Computed values

compound & symmetry & case & method & remark & result & experimental value \\
\hline
Mn2Mo3C & P4132 & - & r²SCAN & - & energy of formation -0.03 eV per atom & - \\
AlTa4Ge & I422 & - & SCAN+rVV10 & - & volume 16.5 Å³ per atom & - \\
Pu3Rb4O10 & P21/c & - & r2SCAN+U & - & net spin moment (with spin-orbit coupling) 7.55 μB per formula unit & - \\
Cs3ClBr2 & P-3m1 & - & TM & - & volume 45.3 Å³ per atom & - \\
chalcopyrite AlAgSe2 & - & uniaxial strain ε = -1% along [100] & PET-OMAD-S (machine-learned potential) & - & volume 24.0 Å³ per atom & unstrained AlAgSe2 (I-42d): volume = 23.83 Å³/atom (diffraction) \\
CoV2 & I4/mcm & - & r²SCAN & - & lowest optical phonon at the zone centre (negative if imaginary) 151.4 cm⁻¹ & - \\
Ru2B3 & P63/mmc & - & r²SCAN & - & reflectance (450 nm) 44 %; reflectance (550 nm) 39 %; reflectance (633 nm) 39 %; reflectance (650 nm) 40 % & - \\
sillenite Bi12GeO20 & - & (310) surface, outermost layer Bi (out of Bi2O3), subsurface a half layer of O, 3 O, a half layer of O, O, BiO3 (out of Bi2O3) and BiO, from the bulk band edges & HSE & - & surface ionization energy 5.81 eV & - \\
Fe2NbTi & P4/mmm & - & r2SCAN + SOC & - & magnetic anisotropy constant -0.50 MJ/m³; magnetic anisotropy energy -0.088 meV per magnetic atom; spin magnetisation 0.30 T & - \\
Ga3In8Sr3 & Immm & - & r²SCAN & - & bulk modulus 42 GPa & - \\
delta′-NbN & P63/mmc & uniaxial strain ε = +1.6% along [0001] & SevenNet-l3i5 (machine-learned potential) & - & lowest optical phonon at the zone centre (negative if imaginary) 158.8 cm⁻¹ & - \\
GaHf2 & I4/mcm & - & r²SCAN & - & superconducting gap 0.23 meV; gap spread 50 %; London penetration depth 59 nm; coherence length 220 nm; Sommerfeld coefficient with phonon enhancement 9.8 mJ/(K² mol of formula units); states of both spins at Fermi level 0.89 per eV per atom & - \\
SrMoO3(HAsO4)·H2O & C2/c & - & r²SCAN & - & elastic constant (C44) 19.6 GPa; elastic constant (C55) 20.1 GPa; elastic constant (C66) 4.8 GPa; elastic constant (C15) 2.2 GPa; elastic constant (C25) -8.4 GPa; elastic constant (C35) -7.0 GPa & - \\
Al3NpB4O12 & C2 & - & r2SCAN shifted to the HSE06 gap & - & refractive index at long wavelengths 1.74; electronic permittivity 3.03; refractive index at 589 nm 1.76; birefringence at long wavelengths 0.073; birefringence at 589 nm 0.078; Abbe number 65 & - \\
GaInAg2Te4 & I-4 & n-type conduction & r2SCAN + SOC & The undoped crystal's own electrons and holes change the coefficient by 10 μV/K or more up to 10¹⁸ per cm³ at 900 K, and the second set's often at heavier doping and lower temperature too. Those values hang on the gap, and on giving electrons and holes the same relaxation time. r2SCAN usually makes a gap too narrow. HSE06 gives these bands a gap of 0.93 eV & highest power factor over relaxation time (300 K) 0.97 ×10¹⁰ W/(m K² s); highest power factor over relaxation time (600 K) 4.4 ×10¹⁰ W/(m K² s); highest power factor over relaxation time (900 K) 14 ×10¹⁰ W/(m K² s) & - \\
AlHg2CuSe4 & I-4 & Al vacancy defect, under the most favorable growth conditions for the defect & r2SCAN+rVV10 with HSE06 band edges & further charges may be stable & formation energy with Fermi level at valence band top (charge 0) 2.11 eV; formation energy with Fermi level at valence band top (charge -1) 2.26 eV; formation energy with Fermi level at valence band top (charge -2) 2.88 eV; formation energy with Fermi level at valence band top (charge -3) 3.40 eV & - \\
FeSr3N3 & P63/m & T = 300 K & r²SCAN & - & median free path (heat carriers) 47 nm; median speed (heat carriers) 2.7 km/s; median lifetime (heat carriers) 15 ps & - \\
Be3Fe4Si3O12Se & P2 & - & r2SCAN+U & - & electrons per atom (filled shells, Se 4p) 5.1; band centre from the valence band top (filled shells, Se 4p) -2.27 eV & - \\
AlAu2Sc & Fm-3m & (110) surface & r²SCAN & - & surface energy 1.19 J/m² & - \\
hexagonal NbN(10-10)/δ-UO3(100) & - & - & r2SCAN+rVV10 & - & shortest distance across 1.84 Å; interface dipole 0.25 eV & - \\
low-temperature covellite (CuS) & - & - & r²SCAN & - & mean on site force constant (Cu) 84 N/m; mean on site force constant (S) 163 N/m & - \\
α-ThSi2-type LaSi2 & - & - & optB86b-vdW & - & lattice constant a 4.316 Å; lattice constant c 13.860 Å & a = 4.31 Å \\
YLa3O6 & R-3 & Zr replacing Y, Wyckoff site 3a, x = 0, y = 0, z = 0 & r2SCAN with HSE06 band edges & further charges may be stable & transition level above valence band (+1/0) 4.91 eV; transition level below conduction band (+1/0) 0.48 eV & - \\
InAu5Ba & R-3m & - & r²SCAN & - & volume 22.0 Å³ per atom & - \\
C12H24S4 & P21 & - & r2SCAN+rVV10 & - & energy above hull 67 meV/atom; cohesive energy 4.15 eV/atom; density 1.33 g/cm³ & - \\
BaMoB2O6 & P-1 & - & r2SCAN+U & - & gap slope with pressure -10.9 meV/GPa; calculated gap slope with log volume 0.95 eV; calculated least direct gap slope with log volume 0.98 eV; log moment slope with log volume 0.17; hydrostatic bulk modulus 87.3 GPa & - \\
Mn7Co3O11 & P21 & - & r2SCAN+U & - & energy of formation -1.70 eV per atom & - \\
Ti3C2S & P63/mmc & - & r²SCAN & - & shear modulus 156 GPa; Young's modulus 374 GPa; Poisson ratio 0.20; density 4.73 g/cm³; hydrostatic bulk modulus 208 GPa; universal anisotropy index 0.02 & - \\
Co3Fe2Ge & P-3m1 & - & r²SCAN & - & calculated band gap 0.00 eV & - \\
Os2TmSi2 & I4/mmm & - & r²SCAN & - & interband ε2 (0.5 eV) 46; interband ε2 (0.75 eV) 34; interband ε2 (1 eV) 25; interband ε2 (1.25 eV) 20; interband ε2 (1.5 eV) 13; interband ε2 (2 eV) 6.8 & - \\
Ru3FeLa2 & R-3m & - & r²SCAN & - & density 9.46 g/cm³ & - \\
Li5Si2As4 & C2/m & - & r²SCAN & - & unscreened plasma energy of free electrons 2.91 eV; least unscreened plasma energy over polarisations 0.15 eV; lowest plasmon 1.65 eV; interband onset 0.77 eV; width of clear window above plasmon 0.10 eV; sunlight absorbed by an opaque piece 65 % & - \\